Experimental results

As measured, Cd3Nd (Fe3Al type (D0_3), Fm-3m, 16 atoms per cell) is found to have a cell volume of 370.5 Å³.
As measured, Ca3FeRhO6 (K4CdCl6 type, R-3c, hexagonal axes, Z = 6) is found to have a cell volume of 787.8 Å³.
As measured, Bi2Pt3S2 (I213, 28 atoms per cell, diffraction) is found to have a cell volume of 595.1 Å³.
As measured, LaYO3 (orthorhombic perovskite, Pnma, 20 atoms per cell, Pbnm setting) is found to have a cell volume of 305.1 Å³.
Sb (R-3m, hexagonal axes, 6 atoms per cell, powder, 298 K) was studied experimentally, and its cell volume equals 181.4 Å³.
As measured, AlIr (Pm-3m, Z = 1, polycrystal, X-ray diffraction) is found to have a cell volume of 26.68 Å³.
RbMnF3 (Pm-3m, Z = 1) was studied experimentally, and its cell volume equals 76.2 Å³.
As measured, C (rhombohedral graphite, R-3m, hexagonal axes, 6 atoms per cell) is found to have a cell volume of 52.78 Å³.
Ca(SiRh)2 (I4/mmm, Z = 2, 293 K, powder XRD) was studied experimentally, and its cell volume equals 165.3 Å³.
Al2Cu (θ' (tetragonal), I4/mmm, Z = 2, semicoherent precipitate in Al-Cu alloy) was studied experimentally, and its cell volume equals 95.13 Å³.
Ba3Ga2P6H6O18 (R-3, hexagonal axes, Z = 6, 293 K, diffraction) was studied experimentally, and its cell volume equals 2712 Å³.
IrO2 (tetragonal, P42/mnm, Z = 2) was studied experimentally, and its cell volume equals 63.02 Å³.
Ti3Sb (D8_m, I4/mcm, Z = 8) was studied experimentally, and its cell volume equals 576.5 Å³.
As measured, ErRh4B4 (I41/acd, 72 atoms per cell) is found to have a cell volume of 818.7 Å³.
As measured, SbTePd (P213, 12 atoms per cell, diffraction) is found to have a cell volume of 279.2 Å³.
As measured, C7H7N2 (P-1, 32 atoms per cell, 110 K, diffraction) is found to have a cell volume of 302.5 Å³.